Task: estimate the r2SCAN result for tetragonal Ti3AuZn2 (P4/mmm, no. 123).
Answer: ε″ (interband, 0.5 eV) 54, ε″ (interband, 0.75 eV) 35, ε″ (interband, 1 eV) 26, ε″ (interband, 1.25 eV) 20, ε″ (interband, 1.5 eV) 21 and ε″ (interband, 2 eV) 16

Q: What does HSE06 give for rhombohedral ScCd3AlO6 (R3m, no. 160)?
A: The calculated Eg is 2.05 eV.

Q: What does r2SCAN give for tetragonal Nb2Sn (I4/mmm, no. 139)?
A: The E_form is -0.19 eV per atom.

Q: What does r2SCAN give for BaCuAsF (P4/nmm)?
A: The Cu quadrupolar coupling constant CQ (absolute value) is 1.26 MHz, the max. NQR freq. (Cu) is 0.628 MHz, the electric field gradient (EFG) Vzz at arsenic nuclei is 2.28 ×10²¹ V/m², the quadrupole asymmetry parameter for arsenic is 0.00, the As quadrupolar coupling constant CQ (absolute value) is 17.1 MHz and the max. NQR freq. (As) is 8.56 MHz.

Q: What does PBEsol give for orthorhombic La2PdIrMg4 (Amm2, no. 38)?
A: The bulk modulus B0 is 62 GPa.

Task: estimate the r2SCAN+rVV10 result for cubic Cs2CaSnBr6 (Fm-3m, no. 225).
Answer: max. NQR freq. (Br) 51.8 MHz

Task: estimate the r2SCAN+rVV10 result for orthorhombic Be3SiAs2Te2 (Pmma, no. 51).
Answer: E_form -0.33 eV per atom

Q: What does HSE06 give for monoclinic CaZn2Ge2 (C2/m, no. 12) (remark: doubtful: it includes the strain energy of another functional's geometry)?
A: The E_form is -0.34 eV per atom.

Q: What does r2SCAN+rVV10 with HSE06 band edges give for interstitial Se (Se_{i}) in orthorhombic Mg3HgSe4 (Pmn21, no. 31) (in the growth that favours it most) (remark: further charges may be stable)?
A: The E_form at the VBM (q = +4) is 0.42 eV, the E_form at the VBM (q = +3) is 0.24 eV, the E_form at the VBM (q = +2) is 0.20 eV, the E_form at the VBM (q = +1) is 0.71 eV, the E_form at the VBM (q = 0) is 1.19 eV and the E_form at the VBM (q = -2) is 6.25 eV.

Task: estimate the DD-RSH-CAM result for Mo on Hf's site in β-HfMo2O8 (C2/c).
Answer: charge-state transition level (+2/+1) referenced to the VBM 2.50 eV, charge-state transition level (+2/+1) under the CBM 3.05 eV, charge-state transition level (+1/0) referenced to the VBM 3.22 eV and charge-state transition level (+1/0) under the CBM 2.33 eV

Task: estimate the mBEEF result for KIO2F2 (Pca21).
Answer: calculated minimum direct band gap 4.922 eV

Q: What does r2SCAN+rVV10 give for rhombohedral ZrS2 (R-3m, no. 166)?
A: The average on-site IFC (Zr) is 170 N/m and the average on-site IFC (S) is 127 N/m.

Task: estimate the HSE06 result for a rhombohedral BaAgZn2(11-20) slab (R3m, no. 160) (9.0 Å film).
Answer: calculated Eg 0.00 eV

Q: What does r2SCAN+rVV10 give for rhombohedral RbBiTe2 (R-3m, no. 166)?
A: The NN Bi–Te separation is 3.16 Å and the NN Rb–Te separation is 3.63 Å.

Q: What does r2SCAN+rVV10 give for orthorhombic CsRhUS3 (Cmcm, no. 63)?
A: The DOS at the Fermi level is 0.37 per eV per atom.

Q: What does PBEsol+D3 give for hexagonal ZnTe (P63mc, no. 186) (started as wurtzite)?
A: The V/N is 27.0 Å³ per atom.
In the lab, it shows a volume of 27.59 Å³/atom (diffraction).

Task: estimate the r2SCAN + SOC result for monoclinic C8H5BrN4 (P21/c, no. 14).
Answer: hole-band spin splitting 0.00 meV, spin-splitting parameter α of the valence band 0.00 eV Å, spin splitting ΔCB 0.00 meV and conduction band spin splitting parameter αc 0.00 eV Å

Task: estimate the r2SCAN result for MnMoN2 (Pbcm).
Answer: E_form -0.64 eV per atom

Task: estimate the r2SCAN result for monoclinic Hf2TiN2 (C2/m, no. 12).
Answer: R(450 nm) 49 %, R(550 nm) 50 %, R(633 nm) 52 % and R(650 nm) 53 %

Q: What does r2SCAN+rVV10 give for a cubic La3Te4(110) slab (I-43d, no. 220) (terminated by La over Te)?
A: The workfunction is 2.45 eV.

Task: estimate the HSE06 result for Sc3TaO7 (C2221).
Answer: calculated Eg 5.09 eV

Task: estimate the r2SCAN+rVV10 result for orthorhombic FeZr3Ru2Te3 (Imm2, no. 44).
Answer: E_form -0.70 eV per atom

Task: estimate the r2SCAN + SOC result for Ag2SnSe2S (Cmc21) (remark: The undoped crystal's own electrons and holes change the coefficient by 10 μV/K or more up to 10¹⁸ per cm³ at 300 K, up to 10¹⁹ at 600 K and up to 10²⁰ at 900 K, and the second set's often at heavier doping and lower temperature too. Those values, of which some even have their sign reversed, hang on the gap, and on giving electrons and holes the same relaxation time. r2SCAN usually makes a gap too narrow. HSE06 gives these bands a gap of 0.80 eV).
Answer: σcc/τ at zero doping and T = 300 K 0.022 ×10¹⁸ per Ω m s, σcc/τ at zero doping and T = 600 K 0.56 ×10¹⁸ per Ω m s and σcc/τ at zero doping and T = 900 K 1.9 ×10¹⁸ per Ω m s

Task: estimate the r2SCAN result for trigonal AlGa3P2As2 (P3m1, no. 156) (at 4 GPa).
Answer: cell parameter a 3.863 Å, c lattice constant 12.75 Å, mass density 4.516 g/cm³ and average nearest-neighbor distance 2.360 Å

Task: estimate the vdW-DF result for LaVNiP2 (I-4m2).
Answer: net magnetization 0.35 μB/atom

Task: estimate the r2SCAN result for hexagonal Mg2Tl (P-62m, no. 189).
Answer: elastic tensor component C11 70.2 GPa, elastic tensor component C12 31.6 GPa, elastic tensor component C13 36.0 GPa, elastic tensor component C33 50.2 GPa and elastic tensor component C44 14.8 GPa

Task: estimate the r2SCAN shifted to the HSE06 gap result for triclinic RaPuO4(OH)·H2O (P-1, no. 2).
Answer: refractive index n at 58° from [010] (λ = 589 nm) 1.79, refractive index n at 36° from [010] (λ = 589 nm) 1.99 and RI at 589 nm (vibration direction 17° from a) 2.05

Task: estimate the r2SCAN with HSE06 band edges result for Ca on Y's site in Y2(CN2)3 (C2/m) (in equilibrium with the phases into which the crystal would decompose) (remark: further charges may be stable).
Answer: midgap formation energy 1.17 eV

Task: estimate the strained cells' levels (r2SCAN, without spin-orbit coupling) result for rhombohedral CaZrN2 (R-3m, no. 166).
Answer: hole deformation potential 3.5 eV

Q: What does r2SCAN+rVV10 give for triclinic C4H6O6 (P-1, no. 2)?
A: The calculated direct band gap is 4.52 eV.

Task: estimate the r2SCAN result for monoclinic CuCd2AlSe4 (Cm, no. 8).
Answer: shear modulus μ 19 GPa and elastic modulus 51 GPa

Q: What does r2SCAN give for Sr2Pd12Sb7 (P-3)?
A: The product of resistivity and electron mean free path along the least favourable axis is 27.9 ×10⁻¹⁶ Ω m².